First-principles data

PBEsol run on Ni6ZnPb in P-6m2 finished: energy of formation = 0.0 eV per atom
r2SCAN run on Ba2PdZn3Sn4 in P-4m2 finished: energy of formation = -0.5 eV per atom
r2SCAN+rVV10 run on indium aluminum antimonide (InAl₂Sb₃) in P3m1, #156 finished: energy of formation = -0.2 eV per atom
PBEsol run on Sb₄Se₃ in R3̄m, #166 (remark: doubtful: it relaxed to a cell whose proportions differ from the given one's by over 8%) finished: energy of formation = -0.2 eV per atom
r2SCAN run on ScZr₃Ni₈ intermetallic in R3m, #160 finished: energy of formation = -0.4 eV per atom
PET-OMat-S (machine-learned potential) run on osmium iridium cobalt silicide (Os₄IrCoSi₂) in P4̄m2, #115 finished: energy of formation = 0.0 eV per atom
r2SCAN run on ZnIn₂GeN₄ in I4̄2m, #121 finished: energy of formation = -0.2 eV per atom
r2SCAN run on BaBi₃Fe₃TiO₁₂ in R3, #146 finished: energy of formation = -1.9 eV per atom
r2SCAN run on Cs₂Ti(IO₃)₆ in R3̄, #148 finished: energy of formation = -0.9 eV per atom
HSE06+D3 run on ZnTe in F-43m finished: energy of formation = -0.5 eV per atom [expt.: formation enthalpy -119.3 kJ/mol, or -0.6182 eV/atom (298 K)]
r2SCAN run on LaAg₂Zn intermetallic in Cmcm, #63 finished: energy of formation = -0.3 eV per atom
r2SCAN run on Ti₃Pd₂AuBN₂ in P3̄m1, #164 finished: energy of formation = -1.1 eV per atom
r2SCAN+rVV10 run on CdZnSb2 in P21/c finished: energy of formation = -0.1 eV per atom
r2SCAN run on La₂Pt₄Zn₃Sn intermetallic in P4̄m2, #115 finished: energy of formation = -0.9 eV per atom
r2SCAN run on double perovskite Ca₂MgIrO₆ finished: energy of formation = -2.3 eV per atom
r2SCAN run on Co3Al in Cmcm finished: energy of formation = -0.2 eV per atom
r2SCAN+rVV10 run on C₆H₂₄F₂N₁₂O₁₀P₂ in P1, #1 finished: energy of formation = -0.9 eV per atom
PBEsol run on Nb2MoAu2 in I4/mmm finished: energy of formation = -0.2 eV per atom
r2SCAN+D3(BJ) run on antifluorite Mg2Ge in Fm-3m finished: energy of formation = -0.4 eV per atom [expt.: formation enthalpy -115 kJ/mol]
RPBE run on YGa2 in P6/mmm finished: energy of formation = -0.6 eV per atom [expt.: formation enthalpy -204.3 kJ/mol (powder, high-temperature direct synthesis calorimetry)]
r2SCAN run on Pt₀.₂₅Pd₀.₇₅S in P4₂/m, #84, random substitutional alloy finished: energy of formation = -0.5 eV per atom
r2SCAN run on rhenium cobalt boride (ReCoB) in Pnma, #62 finished: energy of formation = -0.2 eV per atom
r2SCAN+rVV10 run on YCBr in C2/m, #12 finished: energy of formation = -1.3 eV per atom
r2SCAN run on ordered Zr₂.₅Ti₀.₅N in Pmma, #51, nonmagnetic calculation finished: energy of formation = -1.0 eV per atom
HSE06 run on BaWNF₅ in Pna2₁, #33 finished: energy of formation = -2.8 eV per atom
r2SCAN run on Zr3Au2In in P4/mmm finished: energy of formation = -0.5 eV per atom
rev-vdW-DF2 run on CdI2-type iridium ditelluride finished: energy of formation = -0.2 eV per atom
r2SCAN run on NbIrZn2 in F-43m finished: energy of formation = -0.4 eV per atom
PET-OMat-S (machine-learned potential) run on tantalum iron boride (TaFe₂B₄) in Immm, #71 finished: energy of formation = -0.5 eV per atom
r2SCAN run on Hf₂GeSb₃ in P4̄m2, #115 finished: energy of formation = -0.5 eV per atom
r2SCAN+rVV10 run on CsEuI₂Cl in P4/mbm, #127 finished: energy of formation = -2.1 eV per atom
r2SCAN run on scandium titanium iridium boride (Sc₂TiIr₅B₂) in P4/mbm, #127 finished: energy of formation = -1.0 eV per atom